First-principles data

As measured, AgAlTe2 (I-42d) has a band gap of 2.3 eV.
Task: estimate the HSE06 result for AgAlTe2 (Pmn21).
Answer: calculated energy band gap 0.63 eV

Task: estimate the HSE06+D3 result for ordered Hf0.75Ti0.25Se2 (R-3m).
Answer: calculated energy band gap 0.72 eV

Task: estimate the r²SCAN result for Co1 Na2 Se2 (Ibam).
Answer: calculated energy band gap 1.33 eV

Task: estimate the PBEsol+SOC result for Hf1 S3 Se3 Zr2 (P3m1).
Answer: calculated energy band gap 0.43 eV

Task: estimate the r²SCAN result for In2GaPSb2 (I-4m2) (remark: doubtful: the gap is so narrow that the bands may be crossed or inverted).
Answer: calculated energy band gap 0.04 eV

Q: What does PBEsol+DMFT give for Al1 Co1 Ru1 (Cmcm) (+1.6% biaxial strain in the (001) plane)?
A: The calculated energy band gap is 0.00 eV.

Q: What does HSE06 give for F7 H5 K2 (P21/c)?
A: The calculated energy band gap is 9.62 eV.

Task: estimate the r²SCAN result for Cl2 F4 K2 Ru1 (C2/m).
Answer: calculated energy band gap 0.67 eV

Q: What does HSE06 give for F1 P5 Y6 (C2/m)?
A: The calculated energy band gap is 0.00 eV.

Task: estimate the r²SCAN result for Fe2 Pd1 Pt1 (P4/mmm).
Answer: calculated energy band gap 0.00 eV

Task: estimate the HSE06 result for ordered SnSSe0.5Te0.5 (Cm).
Answer: calculated energy band gap 0.45 eV

Task: estimate the HSE06+D3(BJ) result for ordered SbGaSe1.5Te1.5 (P2/m) (+5.4% shear strain between [010] and [100]).
Answer: calculated energy band gap 0.00 eV

Q: What does r²SCAN+D3(BJ)-ATM give for gamma-sodium aluminate?
A: The calculated energy band gap is 4.49 eV.

Q: What does HSE06 give for Pb3 Se1 Sn2 Te4 (Imm2)?
A: The calculated energy band gap is 0.58 eV.

Task: estimate the SG4 result for Ca1 La1 P1 Te1 (R3m).
Answer: calculated energy band gap 0.62 eV

Task: estimate the HSE06 result for ordered K0.5Li0.5ZnCl3 (C2/c).
Answer: calculated energy band gap 5.73 eV

Q: What does HSE06 give for NaCeMo2O8 (I-4)?
A: The calculated energy band gap is 2.78 eV.

Q: What does r²SCAN+SOC give for Sc1 Zr8 (P6/mmm)?
A: The calculated energy band gap is 0.00 eV.

Q: What does HSE06 give for Cs2CrPu3O12 (R-3m)?
A: The calculated energy band gap is 1.90 eV.

Task: estimate the HSE06 result for mullite-type PrMn2O5 (remark: 4f levels left out).
Answer: calculated energy band gap 3.36 eV

Q: What does HSE06 give for C8H8F6N2O4S2 (Cc)?
A: The calculated energy band gap is 5.80 eV.

Task: estimate the HSE06 result for La3Mg2RuO9 (P21/c).
Answer: calculated energy band gap 2.61 eV

Task: estimate the HSE06 result for rocksaline MgMoN2.
Answer: calculated energy band gap 1.22 eV

Q: What does PBEsol give for In5 S4 Se2 (C2/m)?
A: The calculated energy band gap is 0.00 eV.